Simulation summary

- tetragonal Pd<sub>7</sub>Al<sub>2</sub>Sn [#139]: r2SCAN meta-GGA mean Bader basin volume (Pd) 19.0 Å³, mean Bader basin volume (Al) 5.6 Å³, mean Bader basin volume (Sn) 15.8 Å³
- tetragonal Zn<sub>2</sub>SnSe<sub>4</sub> [#82]: r2SCAN+rVV10 and r2SCAN strongest Raman line 200 cm-1, strongest Raman line percent of area 39, strongest Raman line efficiency 6000 ×10⁻⁹ per cm per sr, total Raman efficiency 15000 ×10⁻⁹ per cm per sr, mean electronic permittivity 7.25
- monoclinic CoSi<sub>3</sub>P<sub>3</sub> [#4]: r2SCAN meta-GGA vibrational free energy (50 K) 61 meV/atom, vibrational free energy (100 K) 60 meV/atom, vibrational free energy (200 K) 53 meV/atom, vibrational free energy (298 K) 38 meV/atom, vibrational free energy (600 K) -45 meV/atom, vibrational free energy (1000 K) -212 meV/atom
- Y2MgZn3 [P-3m1]: r2SCAN meta-GGA electrons per atom (filled shells, Y 4d) 2.9, band centre from the Fermi level (filled shells, Y 4d) -1.85 eV, electrons per atom (filled shells, Zn 3d) 9.9, band centre from the Fermi level (filled shells, Zn 3d) -7.34 eV
- GeP3 [R-3m]: r2SCAN+SOC (remark: The undoped crystal's own electrons and holes change the coefficient by 10 μV/K or more up to 10²¹ per cm³ at 300 K, up to 10²¹ at 600 K and up to 10²¹ at 900 K, and the second set's often at heavier doping and lower temperature too. Those values hang on the overlap, and on giving electrons and holes the same relaxation time. r2SCAN can close a real gap. HSE06 gives these bands no gap) undoped Seebeck coefficient (a, 300 K) 4 μV/K, undoped Seebeck coefficient (a, 600 K) 8 μV/K, undoped Seebeck coefficient (a, 900 K) 12 μV/K, undoped Seebeck coefficient (c, 300 K) 2 μV/K, undoped Seebeck coefficient (c, 600 K) 4 μV/K, undoped Seebeck coefficient (c, 900 K) 6 μV/K
- rhombohedral Mg<sub>7</sub>Sn<sub>8</sub>GeF<sub>48</sub> [#148]: r2SCAN meta-GGA volume 13.6 Å³/atom
- tetragonal Y<sub>3</sub>Rh<sub>2</sub>Ag [#123], +1.5% biaxial (001) strain at constant perpendicular cell length: WC (remark: doubtful) density of states within about 0.2 eV of the Fermi level 0.736 states/eV per atom, energy relative to the unstrained cell 5.560 meV/atom
- cubic TiVPtZn [#216]: r2SCAN meta-GGA log moment slope with log volume 0.21, hydrostatic bulk modulus 173 GPa
- tetragonal SrTiN<sub>2</sub>(001) with a CsCl-type PrCd(100) overlayer: r2SCAN+rVV10 (remark: this method failed a lab check: work of separation) work of separation 1.76 J/m²
- orthorhombic ScOF [#61]: r2SCAN meta-GGA electron mass (along c) 3.7 m_e, electron mass (along a) 4.7 m_e, electron mass (along b) 6.5 m_e
- MnP-type CoP: r2SCAN meta-GGA net magnetic moment 0.14 μB/atom
- hexagonal AlN(10-10) with a fluorite-type PtIn<sub>2</sub>(111) overlayer: r2SCAN+rVV10 (remark: this method failed a lab check: work of separation) work of separation 1.34 J/m²
- triclinic C<sub>7</sub>H<sub>6</sub>ClFN<sub>2</sub>S [#2]: r2SCAN+rVV10 mean Bader charge (C) 0.28 e, mean Bader charge (H) 0.28 e, mean Bader charge (N) -1.32 e, mean Bader charge (S) -0.14 e, mean Bader charge (Cl) -0.22 e, mean Bader charge (F) -0.69 e
- monoclinic PtV<sub>3</sub>O<sub>9</sub> [#15]: r2SCAN meta-GGA net magnetic moment 0.07 μB/atom
- tetragonal Rb<sub>2</sub>TlRuCl<sub>6</sub> [#87]: r2SCAN+rVV10 band centre from the valence band top (filled shells, Ru 4d) -2.21 eV, electrons per atom (filled shells, Cl 3p) 5.5, band centre from the valence band top (filled shells, Cl 3p) -3.21 eV
- (110)-oriented tetragonal VTaNbC<sub>3</sub> surface [#107], 8.7 Å thick film: DFT-LDA density of states within about 0.2 eV of the Fermi level 0.482 states/eV per atom
- orthorhombic Ba<sub>3</sub>SrSi<sub>2</sub> [#26], electrons in the conduction band: r2SCAN+SOC (remark: The undoped crystal's own electrons and holes change the coefficient by 10 μV/K or more up to 10¹⁸ per cm³ at 600 K and up to 10¹⁹ at 900 K, and the second set's often at heavier doping and lower temperature too. Those values hang on the gap, and on giving electrons and holes the same relaxation time. r2SCAN usually makes a gap too narrow. HSE06 gives these bands a gap of 0.60 eV) Seebeck coefficient at 900 K (doping 1e+18 per cm³) -128 μV/K, Seebeck coefficient at 900 K (doping 1e+19 per cm³) -217 μV/K, Seebeck coefficient at 900 K (doping 1e+20 per cm³) -214 μV/K, Seebeck coefficient at 900 K (doping 1e+21 per cm³) -99 μV/K
- NaCeAu2P2 [P-3m1]: r2SCAN meta-GGA states at the Fermi level per eV per atom of its element (Ce 5d) 0.14, states at the Fermi level per eV per atom of its element (Ce 4f) 0.062, states at the Fermi level per eV per atom of its element (Au 5d) 0.019, states at the Fermi level per eV per atom of its element (P 3p) 0.045
- double perovskite Ca<sub>3</sub>OsO<sub>6</sub>: r2SCAN meta-GGA energy above hull 0.0 meV/atom, cohesive energy 5.65 eV/atom, density 5.30 g/cm³, formation energy with spin-orbit coupling -2.512 eV/atom
- orthorhombic Sr<sub>2</sub>InN [#63]: r2SCAN+rVV10 electrons per atom (filled shells, In 5s) 1.4, band centre from the Fermi level (filled shells, In 5s) -5.01 eV, electrons per atom (filled shells, In 5p) 2.3, band centre from the Fermi level (filled shells, In 5p) -1.46 eV, electrons per atom (filled shells, N 2p) 4.8, band centre from the Fermi level (filled shells, N 2p) -0.92 eV
- Ta4Ni4Ir5 [I4/m]: r2SCAN meta-GGA volume 14.3 Å³/atom
- trigonal CsRhPbH<sub>6</sub> [#156]: HSE06 hybrid DFT computed least direct gap 3.03 eV, computed band gap with spin-orbit coupling 2.67 eV, computed least direct gap with spin-orbit coupling 2.93 eV
- orthorhombic BaFe<sub>2</sub>Se<sub>3</sub> [#26]: HSE06 hybrid DFT computed least direct gap 2.02 eV; vs experimental value: BaFe2Se3 (Pnma): band gap = 0.25 eV (single crystal, 300 K, optical conductivity onset from reflectivity)
- Bi2AsS [R-3m]: GGA-PBEsol density of states within about 0.2 eV of the Fermi level 0.456 states/eV per atom, mean Fermi velocity 8.961 10⁵ m/s, elastic constant C11 88.21 GPa, elastic constant C12 49.36 GPa, elastic constant C13 63.62 GPa, elastic constant C33 113.5 GPa